First-principles data

Task: estimate the r2SCAN result for LaCmO2Cl2 (space group P4mm).
Answer: formation energy from the elements -3.4 eV per atom

Q: What does r2SCAN give for AlCr4Ta5 (space group P4/mmm, no. 123)?
A: The density of electronic states at ε_F is 0.52 per eV per atom.

Q: What does r2SCAN+rVV10 give for CsCuCmS3 (space group Cmcm, no. 63)?
A: The cell volume per atom is 26 Å³ per atom.

Task: estimate the r2SCAN result for SnInHf6 (space group P4/mmm, no. 123).
Answer: Re ε_r at 633 nm wavelength -9.3 and imaginary dielectric function ε_2(633 nm) 19

Q: What does r2SCAN+U shifted to the HSE06 gap give for MnPtO4 (space group I41md)?
A: The refractive index for 589 nm light polarised normal to the c axis is 3.07 and the RI at 589 nm (along c) is 3.26.

Q: What does r2SCAN give for Y2Sc6Zr (space group P6/mmm)?
A: The cell volume per atom is 26 Å³ per atom.

Q: What does r2SCAN+SOC give for electrons in WSe2 (space group P-6m2) (remark: The undoped crystal's own electrons and holes change the coefficient by 10 μV/K or more up to 10¹⁸ per cm³ at 900 K, and the second set's often at heavier doping and lower temperature too. Those values hang on the gap, and on giving electrons and holes the same relaxation time. r2SCAN usually makes a gap too narrow. HSE06 gives these bands a gap of 1.42 eV)?
A: The (PF/τ)_max (300 K) is 18 ×10¹⁰ W/(m K² s), the (PF/τ)_max (600 K) is 53 ×10¹⁰ W/(m K² s) and the (PF/τ)_max (900 K) is 83 ×10¹⁰ W/(m K² s).

Q: What does r2SCAN give for a (0 0 1) slab of SnEu (space group Cmcm, no. 63) (terminated by a half-occupied layer of SnEu, with SnEu beneath)?
A: The scalar surface stress ½ Tr f (positive if tensile) is 0.7 N/m.

Task: estimate the r2SCAN+rVV10 result for an IrO2(100)/orthorhombic CaSnO3(100) junction.
Answer: closest atomic contact across the interface 1.92 angstrom and interface dipole barrier 1.62 eV

Q: What does r2SCAN give for GaIr2Ca2 (space group C2/c, no. 15)?
A: The intraband plasma frequency is 2.67 eV, the rms electron group velocity at E_F is 3.37 ×10⁵ m/s, the figure of merit ρ_0λ is 25.6 ×10⁻¹⁶ Ω m², the lowest free-carrier plasma energy is 2.36 eV, the maximum plasma frequency is 3.04 eV and the resistivity × MFP along the best axis is 22.1 ×10⁻¹⁶ Ω m².

Q: What does r2SCAN0 give for Cs2Hf3O8 (space group P21/m, no. 11)?
A: The static dielectric constant is 9.

Q: What does r2SCAN give for Ga27AsN26 (space group I-4m2, no. 119)?
A: The cell volume per atom is 12 Å³ per atom.

Q: What does r2SCAN give for Pt3Cr (space group Pm-3m, no. 221) (on the lattice of CrAu3)?
A: The DOS within ~0.2 eV of E_F is 1.575 states/eV per atom, the mean Fermi speed is 2.844 10⁵ m/s, the spin polarization ratio near the Fermi energy is 48.00 % and the max. atomic spin moment m_s is 3.562 Bohr magnetons.
In experiments on unstrained Pt3Cr (Pm-3m), the ordered moment is 2.88 μB (for Cr, polarized neutron diffraction).

Q: What does r2SCAN+rVV10 give for InNaK2P2 (space group Ibam, no. 72) (at 300 K)?
A: The lattice contribution to the thermal conductivity along a within one grain of size 100 nm is 1.6 W/(m·K), the lattice thermal conductivity along the b axis within a single 100 nm grain is 1.1 W/(m·K) and the lattice contribution to the thermal conductivity along c within one grain of size 100 nm is 2.1 W/(m·K).

Task: estimate the r2SCAN result for Ni2IrCoHf2Si6 (space group R3m, no. 160) (1 + 1 superlattice).
Answer: cell volume per atom 15 Å³ per atom

Task: estimate the r2SCAN result for a (1 0 1) slab of Ta2La3N5Se2 (space group I4/mmm, no. 139) (terminated by a half-occupied layer of La, with N beneath).
Answer: out-of-plane displacement of outer lanthanum atoms (positive away from the slab centre) -0.48 angstrom

Q: What does r2SCAN+rVV10 give for Fm-3m Rb2O(100) on Fm-3m PbSe(100)?
A: The interfacial work of separation is 0.34 J/m² and the closest atomic contact across the interface is 3.46 angstrom.

Task: estimate the PBEsol result for ordered Sc0.4Ga0.6N (space group Imm2, no. 44).
Answer: lowest zone-center optical phonon frequency (negative if imaginary) 113.8 1/cm, average ε_∞ 6.475, orientation-averaged phonon thermal conductivity at 300 K 48.62 W/(m·K), lattice thermal conductivity (κ_xx + κ_yy + κ_zz)/3 at 300 K with one isotope per element 50.66 W/(m·K) and long-wavelength index of refraction (isotropic average) 2.545

Q: What does r2SCAN give for Pd6NbSb (space group P4/mmm, no. 123)?
A: The K_0 is 177 GPa.

Task: estimate the r2SCAN result for BaAuInGe2 (space group I4mm).
Answer: barium 5d density of states at the Fermi energy per eV per barium atom 0.26, gold 5d density of states at the Fermi energy per eV per gold atom 0.10, indium 5s density of states at the Fermi energy per eV per indium atom 0.037, indium 5p density of states at the Fermi energy per eV per indium atom 0.24, germanium 4s density of states at the Fermi energy per eV per germanium atom 0.050 and germanium 4p density of states at the Fermi energy per eV per germanium atom 0.38

Q: What does r2SCAN+rVV10 give for a Pt3Ge(101)/Mg(0001) junction?
A: The interfacial work of separation is 3.23 J/m², the closest atomic contact across the interface is 2.64 angstrom and the Φ(Pt3Ge) − Φ(Mg) is 1.57 eV.

Task: estimate the r2SCAN+rVV10 result for I4/mcm Mo5Si3(100) on Fm-3m TaC(100).
Answer: interfacial work of separation 3.34 J/m², closest atomic contact across the interface 2.05 angstrom and Φ(Mo5Si3) − Φ(TaC) 0.528 eV

Q: What does r2SCAN+rVV10 give for InZnAgTe3 (space group Cm, no. 8)?
A: The phonon cut-off frequency ν_max is 200 1/cm, the highest Γ-point LO phonon wavenumber is 200 1/cm, the average phonon frequency is 110 1/cm, the Debye characteristic temperature from the first moment of the phonon spectrum is 212 K, the max. phononic bandgap width is 0 1/cm and the zero-point vibrational energy is 20.5 meV per atom.

Q: What does r2SCAN+SOC give for La2SnO2Se3 (space group Pnma)?
A: The valence-band spin splitting is 0.00 meV, the valence-band linear Rashba/Dresselhaus spin-splitting coefficient is 0.00 eV Å, the conduction-electron spin splitting is 0.00 meV and the conduction-band spin-splitting coefficient α is 0.00 eV Å.

Task: estimate the r2SCAN+rVV10 result for SnTe (space group Pnma, no. 62) (remark: without LO-TO splitting).
Answer: highest Γ-point phonon frequency 149 1/cm

Task: estimate the r2SCAN result for Sn6Ru4Sm (space group I-42m, no. 121).
Answer: volume-specific absorption cross-section σ_abs/V of a small sphere in H₂O (400–700 nm) 9.4 μm²/μm³ and volume-specific absorption cross-section σ_abs/V of a small sphere in H₂O (700–1350 nm) 3.5 μm²/μm³

Q: What does r2SCAN give for ZrHfS3 (space group C2/m, no. 12) (remark: metallic, and in good metals electrons carry most of the heat)?
A: The B/G is 1.66, the P-wave velocity V_P is 5.10 km s⁻¹, the transverse acoustic velocity is 2.95 km s⁻¹, the Debye-averaged speed of sound is 3.27 km s⁻¹, the Debye characteristic temperature is 358 K and the minimum lattice thermal conductivity is 0.82 W/(m·K).

Q: What does r2SCAN give for Sn4Cu4Ca3 (space group C2/m, no. 12)?
A: The spectral width of the indefinite-permittivity range is 0.00 eV and the average interband contribution to Im(ε) in the 800–2500 nm range is 25.

Q: What does r2SCAN shifted to the HSE06 gap give for RbTlC2O6 (space group C2/c, no. 15)?
A: The RI at 589 nm (along c) is 1.71, the refractive index for 589 nm light polarised parallel to the b-axis is 1.84 and the RI (589 nm, ⊥ bc plane) is 1.87.

Task: estimate the r2SCAN result for In5CoLa (space group P4/mmm, no. 123).
Answer: dω/dP of the highest-frequency phonon 6.2 cm-1/GPa, Grüneisen parameter of the highest-frequency mode 2.18, minimum mode Grüneisen parameter γ_min (ω ≥ 50 cm-1) 1.4 and bulk modulus of elasticity 64 GPa

Task: estimate the PET-OMat-S (machine-learned potential) result for 4H-Ag (space group P63/mmc, no. 194) (+3% shear strain between [1-100] and [11-20]).
Answer: total energy per atom referenced to zero strain 1.185 meV per atom and shear stress τ 0.632 GPa

Q: What does r2SCAN give for a (1 1 0) slab of TaGaPtO6 (space group P42nm, no. 102) (terminated by 3 O, with Pt2Ga2Ta2O6 beneath)?
A: The E_vac − E_F is 6.9 eV.